DFT results

crystal, symmetry, system, method, remark, result, measured
film of PdGe on AlAs(110), -, -, DFT (r2SCAN), -, specific interfacial energy 0.91 J m-2, -
amorphous Si0.7Sr0.3O1.7 on GaN, -, -, DFT (r2SCAN), a learned potential made the glass, insulator mass density ρ 2.90 g/cm³; optical dielectric constant of the insulator 2.36, -
cubic LaB₆(111)/cubic Ir(111), -, -, r²SCAN+rVV10, -, work of separation W_sep 3.45 J m-2; shortest interfacial contact distance 2.07 Å; interfacial contact potential -1.63 eV, -
a-SiSe (atomic ratio Si:Se = 44:56), -, -, r²SCAN+rVV10, a learned potential made the glass; this method failed its lab check; its conductivities tend to be low, AF thermal conductivity at 600 K 0.193 W/m·K, -
rhombohedral Zr₃O(0001)/hexagonal perovskite Ba₅Nb₄O₁₅(0001), -, -, r²SCAN+rVV10, this method failed a lab check: work of separation, work of separation W_sep 1.95 J m-2, -
Ba4PtTi2O10, Cmce, electrons, HSE06 with spin–orbit coupling, -, maximum PF/τ at room temperature 9.9 ×10¹⁰ W/(m K² s); maximum PF/τ at 600 K 20 ×10¹⁰ W/(m K² s); maximum PF/τ at 900 K 26 ×10¹⁰ W/(m K² s), -
KAgRhF₆, P312, -, hybrid DFT (HSE06), -, calculated electronic band gap 1.4 eV, -
Rb3SmP2S8, P21, "(10-2) surface, ending in S over 2 S", r²SCAN+rVV10, -, change in distance of the outermost S atoms from the slab midplane on relaxation 0.15 Å, -
Sc₂IrPd₃Sn₄, P4̄m2, -, DFT (r2SCAN), -, ρλ product along the least favorable axis 22.4 ×10⁻¹⁶ Ω m², -
SrCaN4, C2, -, AM05, -, density of states within about 0.2 eV of the Fermi energy 0.441 states/eV per atom, -
beta-cristobalite SiO₂, I4̄2d, -, PBEsol+D3, doubtful: it relaxed to a cell whose proportions differ from the given one's by over 8%, volume per atom 13 Å^3/atom, SiO2 (P3121): volume = 12.58 Å³/atom (diffraction)
TaNb₃AsBi₃, Pmm2, "[010] axis strained by +2.4%, remaining dimensions unchanged", DFT (r2SCAN), -, wavenumber of the lowest-lying optical phonon at the Brillouin zone centre (negative if imaginary) 41.34 cm-1, -
CaO₂, C2/c, "calcium monovacancy, in equilibrium with the host's decomposition products", r²SCAN with HSE06 band edges, further charges may be stable, E_form (E_F at midgap) -0.21 eV, -
Sr₂ZnP₂, Ibam, zinc on the strontium site, r²SCAN+rVV10 with HSE06 band edges, further charges may be stable, "ZPL for capture of a valence-band hole (initial charge state -2) 0.86 eV; lattice reorganization energy λ (h⁺ capture, initial q = -2) 0.31 eV; mean phonon energy E_ph for capture of a hole by the -2 charge state 23 meV; HR factor S, lower limit (h⁺ capture, charge state -2) 13.3; classical nonradiative hole-trapping barrier (defect charge -2 before capture) 0.24 eV; emission maximum assuming radiative hole capture by a center of charge -2 0.55 eV", -
Y₆FeSb₂, P6̄2m, -, DFT (LDA), -, density of states within about 0.4 eV of the Fermi energy 1.104 states/eV per atom; largest single-site spin moment (m_max) 0.000 μB, -
MnPdPtIn, I4̄m2, -, DFT (r2SCAN), -, ρλ product along the least favorable axis 22.2 ×10⁻¹⁶ Ω m², -
La₂AlSi₂, Immm, -, DFT-PBEsol, without LO-TO splitting, highest optical phonon frequency at Γ 316 cm-1, -
Y₃Se₂S₂, C2/m, -, r²SCAN+rVV10, -, absorption cross section per unit volume of a small sphere in water from 400 to 700 nm 2.7 μm²/μm³; absorption cross section per unit volume of a small sphere in water from 700 to 1350 nm 22 μm²/μm³, -
Cu₂MgSiSe₂S₂, C2, -, DFT (r2SCAN), -, Kurtz–Perry effective second-harmonic generation coefficient d_KP 4.38 pm/V; max. d_SHG (all polarizations parallel) 6.66 pm/V; Miller δ 0.025 pm/V, -
Sr₂Au₂In₃, C2/m, -, DFT (r2SCAN), -, plasma frequency 4.33 eV; rms band velocity at the Fermi level 5.99 ×10⁵ m/s; bulk resistivity × electron mean free path 18.0 ×10⁻¹⁶ Ω m²; min. plasma freq. 3.27 eV; plasma frequency along the direction where it is highest 5.02 eV; ρλ along the most favorable axis 14.7 ×10⁻¹⁶ Ω m², -
K₃TmY₂S₆, C2/m, -, r²SCAN+rVV10, -, valence-band separation E_v1 − E_v2 0.00 eV, -
Pt₂Sn₃, P6₃/mmc, isolated Co solute atom, DFT (r2SCAN), it replaces Pt, solution energy referenced to the solute chemical potential at saturation 0.39 eV; solute relaxation volume -8.4 Å³ per solute atom; solute magnetic moment 0.6 μB, -
La₄Pt₃, R3̄c, -, DFT (r2SCAN), -, real relative permittivity (n² − k²) at 633 nm -8.4; imaginary permittivity ε″ at 633 nm 15, -
Li₃NbO₄, P2/c, -, DFT (r2SCAN), -, electron DOS effective mass 2.2 m₀; effective density of states in the conduction band at room temperature 7.9e+19 per cm³; energy separation to the next conduction band 0.04 eV; hole effective mass m_p* 2.8 m₀; effective hole mass for density of states calculations 7.6 m₀; effective density of states in the valence band at room temperature 5.2e+20 per cm³, -